orthorhombic ordered GeAs0.5P1.5 [Pnma], temperature: 300, bands: hse06, carriers: holes, doping: 19
functional: AMSET without the carriers' screening of phonons (r²SCAN's bands fitted to HSE06's, with spin-orbit coupling)
rate at which polar phonons scatter holes in the pure crystal at 300 K: 7.1 per ps
Seebeck coefficient with 10¹⁹ holes per cm³ at 300 K by AMSET: 350 μV/K

hexagonal ScAgO2 [P63/mmc]
functional: PET-OMAD-S (machine-learned potential)
volume: 13.5 Å³ per atom

orthorhombic CsAgCdSe2 [Cmme]
functional: r²SCAN+rVV10
density: 5.62 g/cm³
energy above competing phases: 8 meV/atom
cohesive energy: 2.97 eV/atom

BaVHO2 [P4/mmm]
functional: r2SCAN meta-GGA
net moment: 0.00 μB per atom

B2 YZn [Pm-3m]
functional: GGA-PBEsol
density of states within about 0.2 eV of the Fermi level: 1.147 states/eV per atom
mean Fermi velocity: 2.935 10⁵ m/s
shear modulus (Hill average): 34.99 GPa
Young's modulus (Hill average): 89.34 GPa
elastic constant C11: 96.76 GPa
elastic constant C12: 51.67 GPa
experimental value: C11 94 GPa, C12 46.5 GPa (single crystal, single-crystal measurement)

trigonal BAl2P2As [P3m1]
functional: GGA-PBEsol
volume: 18.2 Å³ per atom

orthorhombic ordered Sr0.5Ca0.5SO4 [Amm2]
functional: r²SCAN+rVV10
density: 3.30 g/cm³
energy above competing phases: 24 meV/atom
cohesive energy: 5.20 eV/atom

orthorhombic Cs2MgSe2 [Ibam]
functional: HSEsol
volume: 36.2 Å³ per atom

trigonal PdSb5 [P-3m1]
functional: DFT-LDA
density: 7.94 g/cm³
states at Fermi level: 0.51 per eV per atom

orthorhombic BaCd2 [Imma]
functional: r2SCAN meta-GGA
energy of formation: -0.38 eV per atom

solid solution of 10 mol% WS2 in MoS2, Nb-doped at a level of 10^20.6 cm⁻³, grown under hydrogen (10^−2 bar, 800 °C, anion share 0.7) and thermally annealed at 500 °C
functional: VASP (PBEsol with hybrid band edges)
remark: hydrogen from H2 or its compound with the anion, whichever gives it the lower chemical potential; in holes, at the solubility limit
log10 of the doping limit per cm³: 19.60

monoclinic Na2MgSiS4 [C2]
functional: r2SCAN meta-GGA
remark: without LO-TO splitting
top optical phonon: 522 cm⁻¹

monoclinic Bi2NiTiO6 [Pc]
functional: r2SCAN meta-GGA
largest atomic moment: 1.59 μB
magnetisation: 0.00 T
lead of parallel spins over the best other order: -64 meV per magnetic atom

trigonal SrAl2Si2 [P-3m1], In_Si center, 1/12 substitution
functional: r2SCAN meta-GGA
density of states within about 0.4 eV of the Fermi level: 0.175 states/eV per atom

LaMgAg [P-62m]
functional: r2SCAN meta-GGA
energy of formation: -0.27 eV per atom

InAlP2 [P3m1]
functional: WC
volume: 22.8 Å³ per atom

tetragonal ordered Ba0.2Sr0.8S [P4/mmm]
functional: r²SCANh
density: 3.74 g/cm³
energy above competing phases: 23 meV/atom

CsCl-type CoAl, +0.75% isotropic strain within the (111) plane
functional: PET-MAD-S 1.6 (machine-learned potential)
volume: 11.4 Å³ per atom

hexagonal LaCdIn [P63mc]
functional: r2SCAN meta-GGA
density: 7.21 g/cm³
energy above competing phases: -52 meV/atom
cohesive energy: 3.09 eV/atom
states at Fermi level: 0.10 per eV per atom

CaLuO(BO3) [P21/m]
functional: r2SCAN meta-GGA
electronic permittivity: 3.19
lowest optical vibration at Γ: 42 cm⁻¹
highest vibration at Γ, with the longitudinal shift: 1478 cm⁻¹

orthorhombic PtGeS [Pca21]
functional: r²SCAN+rVV10
volume: 16.9 Å³ per atom

monoclinic SrCaCu [P21/m]
functional: r2SCAN meta-GGA
density: 3.07 g/cm³
cohesive energy: 2.65 eV/atom
states at Fermi level: 0.77 per eV per atom

B2 ScAg
functional: r2SCAN meta-GGA
bulk modulus: 89 GPa

cubic MgAg2In [Fm-3m]
functional: PET-OMAD-S (machine-learned potential)
lowest optical phonon at the zone centre (negative if imaginary): 80.40 cm⁻¹